We ran HSE06 on Ag2TeO3 in C2/m and found that its calculated E_g (direct) is 3.28 eV, its calculated band gap including spin-orbit coupling is 3.09 eV and its calculated E_g^dir (with SOC) is 3.19 eV. When orthorhombic BaIn₄Te₇ in Pmn2₁ is calculated with HSE06, the calculated E_g (direct) is 1.92 eV, the volumetric mass density is 5.22 g/cm³ and the decomposition energy ΔE_d (compound minus competing phases) is 38 meV per atom. We ran HSE06 on YB3O6 in C2/c and found that its calculated E_g (direct) is 7.67 eV. We ran HSE06 on rhombohedral ordered Hg₀.₅Cd₀.₅Te₀.₅Se₀.₅ in R3m and found that its calculated E_g (direct) is 0.40 eV, its calculated band gap including spin-orbit coupling is 0.10 eV and its calculated E_g^dir (with SOC) is 0.10 eV. We ran HSE06 on monoclinic AgC₄O₂Br₂ in P2₁/c and found that its calculated E_g (direct) is 4.14 eV and its calculated band gap including spin-orbit coupling is 4.00 eV. We ran HSE06 on triclinic KSbSe₂ in P-1 and found that its calculated E_g (direct) is 2.13 eV, its calculated band gap including spin-orbit coupling is 2.04 eV and its calculated E_g^dir (with SOC) is 2.08 eV. We ran HSE06 on monoclinic Y₂UC₃ in C2/m and found that its calculated E_g (direct) is 0.52 eV, its volumetric mass density is 7.92 g/cm³ and its decomposition energy ΔE_d (compound minus competing phases) is 6 meV per atom. We ran GW (G₀W₀@r2SCAN) on zincblende indium(III) phosphide and found that its calculated E_g (direct) is 1.45 eV, its quasiparticle renormalization factor Z at the VBM is 0.76, its quasiparticle weight at the conduction band minimum is 0.79, its calculated band gap including spin-orbit coupling is 1.42 eV and its calculated E_g^dir (with SOC) is 1.42 eV. As measured, it has a band gap of 1.35 eV (sphalerite, at Γ) and a band gap of 1.34 eV (zinc blende, 300 K). We ran HSE06 on orthorhombic PbDy₂S₄ in Pnma (remark: 4f levels left out) and found that its calculated E_g (direct) is 2.99 eV and its calculated band gap including spin-orbit coupling is 2.64 eV. We ran HSE06 on monoclinic B₄O₅F₂ in C2/m and found that its calculated E_g (direct) is 7.21 eV and its calculated band gap including spin-orbit coupling is 7.18 eV. When monoclinic Y(CH₃ON)₂(HCO₂)₃ in C2 is calculated with r²SCAN, the calculated E_g (direct) is 5.21 eV. We ran HSE06 on CaFe2O4-type strontium indate and found that its calculated E_g (direct) is 3.58 eV. As measured, SrIn2O4 (Pnma) has a band gap of 3.6 eV (tunnel structure). When rhombohedral GaAlO₃ in R-3 is calculated with HSE06, the calculated E_g (direct) is 6.22 eV, the volumetric mass density is 5.32 g/cm³ and the decomposition energy ΔE_d (compound minus competing phases) is 19 meV per atom. Measurements on GaAlO3 (alloy, R-3c) find a band gap of 6.45 eV (film, XPS energy-loss onset). When X2 phase YSO is calculated with HSE06, the calculated E_g (direct) is 6.51 eV. As measured, Y2SiO5 (C2/c) has an optical gap of 6.69 eV (8 K). We ran HSE06 on monoclinic Rb₂AcSbTe₄ in P2/m and found that its calculated E_g (direct) is 1.88 eV, its calculated band gap including spin-orbit coupling is 1.51 eV and its calculated E_g^dir (with SOC) is 1.68 eV. When cubic tin(II) telluride in P2₁3 is calculated with HSE06, the calculated E_g (direct) is 1.36 eV and the calculated band gap including spin-orbit coupling is 1.20 eV. Measurements on SnTe (Fm-3m) find a band gap of 0.18 eV. Measurements on SnTe (rock-salt, Fm-3m) find a band gap of 0.3 eV (0 K, direct). When monoclinic NiMnV₂O₇ in C2 is calculated with HSE06, the calculated E_g (direct) is 2.49 eV. We ran HSE06 on triclinic CaSb₂F₁₂ in P-1 and found that its calculated E_g (direct) is 7.47 eV, its calculated band gap including spin-orbit coupling is 7.47 eV and its calculated E_g^dir (with SOC) is 7.47 eV. We ran HSE06 on triclinic C₁₅H₁₂N₄O₄ in P-1 and found that its calculated E_g (direct) is 3.45 eV and its calculated band gap including spin-orbit coupling is 3.44 eV. We ran HSEsol on 2H-tungsten diselenide and found that its calculated E_g (direct) is 2.09 eV. In the lab, WSe2 (P63/mmc) shows a smallest direct gap of 1.69 eV (as the energy of the A exciton, extrapolated to 0 K, by reflectance contrast spectroscopy, on a flake 20 nm thick). When triclinic Rb₂GaNpCl₆ in P-1 is calculated with HSE06, the calculated E_g (direct) is 3.60 eV. We ran HSE06 on monoclinic LiAgBi₂S₄ in P2/m and found that its calculated E_g (direct) is 1.94 eV, its calculated band gap including spin-orbit coupling is 0.68 eV and its calculated E_g^dir (with SOC) is 1.41 eV. We ran HSE06 on triclinic C₂₈H₃₇N₃O₉ in P1 and found that its calculated E_g (direct) is 3.03 eV and its calculated band gap including spin-orbit coupling is 3.03 eV. When monoclinic Rb₃K₂AgF₆ in C2/m is calculated with r²SCAN, the calculated E_g (direct) is 3.68 eV.